Calculations on N3OTi4 (Pm-3m, No. 221) with DFT (r2SCAN) yield a mean interband ε2 from 800 to 2500 nm of 14.
Calculations on Zr2TiNi2Si3 (Cmc21) with r2SCAN+rVV10 yield a volume of 14.8 Å³ per atom.
Calculations on Ag2O3Se (P2_1/c, No. 14) with hybrid DFT (HSE06) yield a theoretical least direct gap of 3.43 eV and a theoretical band gap with spin-orbit coupling of 3.32 eV. Experimentally, it has a band gap of 3.72 eV (powder, diffuse reflectance).
With DFT (r2SCAN), we obtain for the titanium niobium tin nitride TiNbSnN (P-6m2, No. 187) a states at the Fermi level of 0.43 per eV per atom.
Calculations on CB electrons in As4Se7Sn (P-3m1, No. 164) with r2SCAN + spin-orbit coupling (remark: The undoped crystal's own electrons and holes change the coefficient by 10 μV/K or more up to 10¹⁹ per cm³ at 600 K and up to 10¹⁹ at 900 K, and the second set's often at heavier doping and lower temperature too. Those values hang on the gap, and on giving electrons and holes the same relaxation time. r2SCAN usually makes a gap too narrow. HSE06 gives these bands a gap of 0.42 eV) yield a Seebeck coefficient at 300 K (doping 1e+18 per cm³) of -323 μV/K, a Seebeck coefficient at 300 K (doping 1e+19 per cm³) of -139 μV/K, a Seebeck coefficient at 300 K (doping 1e+20 per cm³) of -49 μV/K and a Seebeck coefficient at 300 K (doping 1e+21 per cm³) of -68 μV/K.
With r2SCAN+rVV10, we obtain for K3PbPu3S8 (R-3m) a field gradient Vzz (K) of 1.30 ×10²¹ V/m², a field gradient's asymmetry (K) of 0.84, a quadrupole coupling size (K) of 1.90 MHz, a highest NQR line (K) of 1.06 MHz, a field gradient Vzz (Pb) of 1.26 ×10²¹ V/m² and a field gradient's asymmetry (Pb) of 0.11.
Calculations on the rubidium bismuth oxide Rb3BiO3 (P2_13, No. 198) (at 300 K) with DFT (r2SCAN) yield a frequency below which heat is carried in 100 nm grains (50%) of 23 cm-1 and a frequency below which heat is carried in 100 nm grains (90%) of 73 cm-1.
Calculations on the Ca-Pt-Ga compound Ca3Pt2Ga4 (C2/m, No. 12) with DFT (r2SCAN) yield a resistivity times mean free path along worst axis of 26.5 ×10⁻¹⁶ Ω m².
With DFT (r2SCAN), we obtain for the magnesium scandium aluminum oxide Mg2ScAlO5 (R3m, No. 160) an energy of formation of -3.27 eV per atom.
With r2SCAN+rVV10, we obtain for a neutral Pt vacancy in PtSe2 (R-3m) (Pt-rich) a change of net moment of 0.0 μB.
With SCAN, we obtain for Sc5CoGa4 (P4/mmm) (-1% biaxial strain in the (001) plane) a density of states within about 0.2 eV of the Fermi level of 0.372 states/eV per atom, a spin polarisation near the Fermi level of 10.92 % and a largest spin moment on one atom of 1.409 μB.
Calculations on the sodium thallium ruthenium fluoride NaTl2RuF6 (Fm-3m, No. 225) with DFT (r2SCAN) yield an energy above hull of 0.0 meV/atom, a cohesive energy of 3.87 eV/atom, a density of 6.96 g/cm³ and a formation energy with spin-orbit coupling of -2.148 eV/atom.